First-principles data

Within DFT (PBEsol), Ta3B2 (space group P4/mbm) is found to have a lowest zone-centre optic mode frequency (negative when imaginary) of 144.9 cm-1, an isotropically averaged linear thermal expansion coefficient (TEC) at room temperature of 4.889 10⁻⁶/K, a Grüneisen parameter at room temperature of 1.510, a C_p at room temperature of 101.60 J/(mol K) and an entropy at 298.15 K of 109.90 J/(mol K).
cubic Cu3NiSe4 (space group P-43m) was studied in DFT (r2SCAN), where its energy above the hull (EAH) equals 76 meV per atom, its E_coh equals 3.49 eV atom⁻¹, its D(E_F) equals 0.69 per eV per atom, its unrenormalized Sommerfeld coefficient γ_0 equals 13.04 mJ/(mol K²) and its density ρ equals 5.73 g/cm3.
amorphous Hf0.56Zr0.32Al0.12O1.637N0.202 was studied in r2SCAN+rVV10 (remark: a learned potential made the glass), where its vibrational entropy at room temperature equals 2.32 k_B per atom and its zero-point energy per atom equals 70.2 meV per atom.
Within r2SCAN+U, orthorhombic Li2MnBr4 (space group Cmmm) is found to have a vibrational entropy S_vib at T = 50 K of 39.9 J/(mol K), a vibrational entropy S_vib at T = 100 K of 110.6 J/(mol K), a vibrational entropy S_vib at T = 200 K of 212.1 J/(mol K), a vibrational entropy S_vib at T = 298 K of 277.2 J/(mol K), a vibrational entropy S_vib at T = 600 K of 396.9 J/(mol K) and a vibrational entropy S_vib at T = 1000 K of 485.8 J/(mol K).
tetragonal Ti2MoSn (space group P4/mmm) was studied in PBEsol+DMFT, where its electronic specific heat coefficient C_el/T equals 6.656 mJ/(mol K²).
trigonal V3PdSb3 (space group P3112) was studied in PET-OMat, harmonic, at constant volume, on a structure that the potential relaxed and DFT didn't, where its constant-volume heat capacity C_V at 298 K (MLIP, harmonic approximation) equals 165.9 J/(mol K).
Within DFT (r2SCAN), orthorhombic Ba3Zn9In2 (space group Immm) is found to have an energy above the hull (EAH) of 145 meV per atom, an E_coh of 1.93 eV atom⁻¹, a D(E_F) of 0.46 per eV per atom, an unrenormalized Sommerfeld coefficient γ_0 of 15.1 mJ/(mol K²) and a density ρ of 6.25 g/cm3.
Ru3Ir4 (space group I4/mmm) was studied in PBEsol+DMFT, where its electronic specific heat coefficient C_el/T equals 17.073 mJ/(mol K²).
tetragonal VW4Ge3 (space group I4/mcm) was studied in PBEsol+DMFT, where its electronic specific heat coefficient C_el/T equals 10.712 mJ/(mol K²).
monoclinic V4Ni2Rh3 (space group C2/m) was studied in DFT (r2SCAN), where its energy above the hull (EAH) equals 78 meV per atom, its E_coh equals 5.22 eV atom⁻¹, its D(E_F) equals 0.91 per eV per atom, its unrenormalized Sommerfeld coefficient γ_0 equals 19.26 mJ/(mol K²) and its density ρ equals 9.07 g/cm3.
orthorhombic Mg5Cu6Al (space group Immm) was studied in DFT (r2SCAN), where its energy above the hull (EAH) equals 62 meV per atom, its E_coh equals 3.07 eV atom⁻¹, its D(E_F) equals 0.25 per eV per atom, its unrenormalized Sommerfeld coefficient γ_0 equals 7.2 mJ/(mol K²) and its density ρ equals 4.97 g/cm3.
tetragonal BaTiN2 (space group P4/nmm) was studied in r2SCAN, harmonic, where its r2SCAN ratio of the top to the bottom of the first phonon gap (1 if gapless) equals 1.08, its vibrational zero-point energy at the r²SCAN level equals 60.6 meV per atom and its vib. entropy (298 K, r2SCAN) equals 90.8 J/(mol K).
La2W3O12 (space group C2/c) was studied in r2SCAN, quasi-harmonic to first order, at constant pressure, with the electrons' part, if any, where its C_P (r²SCAN, T = 300 K) equals 321 J/(mol K).
Within PBEsol+DMFT, monoclinic WMo2IrO8 (space group P2/m) is found to have an electronic specific heat coefficient C_el/T of 30.19 mJ/(mol K²).
Within a learned potential, harmonic, at constant volume, on a structure that the potential relaxed and DFT didn't, tetragonal Ca4Bi2O (space group I4/mmm) (element: O) is found to have a constant-volume heat capacity C_V at 298 K (MLIP, harmonic approximation) of 163.1 J/(mol K).
jimboite (manganese orthoborate) (Mn3(BO3)2) was studied in r2SCAN+U, where its mean atomic volume V_at (T = 300 K) equals 10.60 Å³/atom, its density at room temperature equals 4.02 g/cm3, its static bulk modulus B_0 equals 132 GPa, its bulk modulus at 0 K equals 128 GPa, its bulk modulus at room temperature equals 125 GPa and its heat capacity C_p at room temperature equals 189 J/(mol K). In the lab, it shows a volume of 10.44 Å³/atom (diffraction) and a density of 3.98 g/cm³ (jimboite).